Calculated properties

Q: What does HSE06 give for BiOsS (#14)?
A: The calculated band gap is 1.17 eV.

Task: estimate the PBE result for Ba2PdO3 (#71).
Answer: density of states within about 0.2 eV of the Fermi level 0.119 states/eV per atom

Task: estimate the PBE result for Rb2CuVSe4 (#70).
Answer: density 4.03 g/cm³ and cohesive energy 3.53 eV/atom

Task: estimate the PBEsol+DMFT at 600 K result for dicobalt chloride trihydroxide (Co2(OH)3Cl) (#166) (double counting: following, kelvin: 600).
Answer: magnetic ions' share of the states at the poorer edge of the gap by DMFT, taken as 0 if there is no gap or a wide band sets it 81 % and mean lasting moment of the Co atoms by DMFT 2.9 μB

Task: estimate the r2SCAN result for CsScSe2 (R-3m).
Answer: shear modulus 26 GPa and Young's modulus 65 GPa

Task: estimate the PBEsol result for Pt4Al5Si3 (#111).
Answer: volume 16.4 Å³ per atom

Task: estimate the r2SCAN+U result for LiMn2F6 (Pc).
Answer: formation energy -2.90 eV per atom

Task: estimate the MACE-MPA-0 (machine-learned potential) result for TaMo3 (#221).
Answer: volume 17.0 Å³ per atom

Q: What does isotropic Eliashberg theory in PBEsol give for HfTiMo (Imma)?
A: The superconducting temperature by isotropic Eliashberg theory is 4.4 K.

Q: What does r2SCAN give for La2Ti2Ge2O11 (#12)?
A: The density is 5.80 g/cm³, the energy above competing phases is 58 meV/atom and the cohesive energy is 6.25 eV/atom.

Q: What does r2SCAN0 give for B2 caesium chloride?
A: The calculated least direct gap is 7.72 eV, the density is 3.98 g/cm³ and the energy above competing phases is -333 meV/atom.
When CsCl (Pm-3m) is measured, the band gap is 8.3 eV and the density is 3.988 g/cm³ (CsCl type).

Q: What does PBE give for PtGaSi (Pnma) (wavelength: 633, thickness: 10)?
A: The least plasma energy over polarisations is 5.94 eV, the reflectance at 633 nm is 53 %, the plasmonic quality −ε1/ε2 at 633 nm is 0.34, the lightness L* is 75, the redness a* is 4 and the yellowness b* is 0.00.

Task: estimate the r2SCAN+rVV10 result for Tl2ThCl6 (#164).
Answer: highest vibration at Γ, without the longitudinal shift 316 cm⁻¹

Task: estimate the PBEsol result for PbAg2S2 (#164).
Answer: volume 21.3 Å³ per atom

Q: What does r2SCAN give for LuBi(BO3)2 (#31)?
A: The density is 7.56 g/cm³ and the cohesive energy is 6.18 eV/atom.

Task: estimate the PBE result for EuRu2Si2 (#139).
Answer: density 7.78 g/cm³, energy above competing phases -101 meV/atom, cohesive energy 5.68 eV/atom and states at Fermi level 0.89 per eV per atom

Task: estimate the r2SCAN+rVV10 result for YCuTe2 (#156).
Answer: density 6.10 g/cm³, energy above competing phases 29 meV/atom and cohesive energy 4.42 eV/atom

Q: What does PET-OMAD-S (machine-learned potential) give for calcium subnitride (Ca2N) (#166) ((0001)-plane biaxial strain: +1.5%, cell clamped out of plane)?
A: The lowest optical phonon at the zone centre (negative if imaginary) is 170.8 cm⁻¹.

Task: estimate the r2SCAN result for Sr3RuN3 (#176).
Answer: magnetic moment 0.00 μB per atom

Task: estimate the r2SCAN+rVV10 result for RaPdF4 (#131).
Answer: magnetic moment 0.00 μB per atom

Q: What does r2SCAN+rVV10 give for NaNi2GeO6 (#63)?
A: The formation energy is -1.44 eV per atom.

Q: What does r2SCAN give for Tc3O8 (#65) (remark: the magnetic order is undecided)?
A: The largest atomic moment is 0.45 μB, the magnetisation is 0.13 T, the size of the spin polarisation at Fermi level is 13 % and the lead of parallel spins over the best other order is 2 meV per magnetic atom.

Q: What does HSE06 give for TlSrPbTaO6 (#4)?
A: The calculated least direct gap is 3.29 eV.

Q: What does r2SCAN give for ScCu4Sn (#216)?
A: The volume is 14.5 Å³ per atom.

Q: What does HSE06 give for CsInI2 (#166)?
A: The calculated least direct gap is 3.33 eV.

Q: What does r2SCAN give for YbCuBi (#186)?
A: The density is 10.67 g/cm³, the energy above competing phases is 58 meV/atom, the cohesive energy is 3.29 eV/atom and the states at Fermi level is 0.18 per eV per atom.

Q: What does HSE06 give for Si4OCl4 (#6)?
A: The calculated least direct gap is 2.07 eV.

Q: What does PBE give for BaBOF3 (#4)?
A: The density is 4.49 g/cm³, the energy above competing phases is -17 meV/atom and the cohesive energy is 5.74 eV/atom.

Task: estimate the PBE+D3(BJ) result for an atomically thin sheet of epsilon-indium(II) selenide (1 layer thick).
Answer: cleavage energy 0.31 J/m²

Task: estimate the mBJ result for beta-cristobalite silicon(IV) oxide (#122) (under 4 GPa pressure).
Answer: calculated band gap 9.21 eV
Measurements on SiO2 (quartz, P3121) at ambient pressure find a band gap of 9.3 eV (single crystal, 298 K, indirect).

Q: What does r2SCAN give for an InGaTe2(11-20) slab (#166) (d_slab = 6.4 Å)?
A: The density of states within about 0.2 eV of the Fermi level is 0.255 states/eV per atom.

Q: What does PET-OMAD-S (machine-learned potential) give for rock-salt LaS (Fm-3m) (-1% biaxial strain in the (001) plane)?
A: The volume is 24.3 Å³ per atom.
Experimentally, unstrained LaS (Fm-3m) has a volume of 25.08 Å³/atom (diffraction).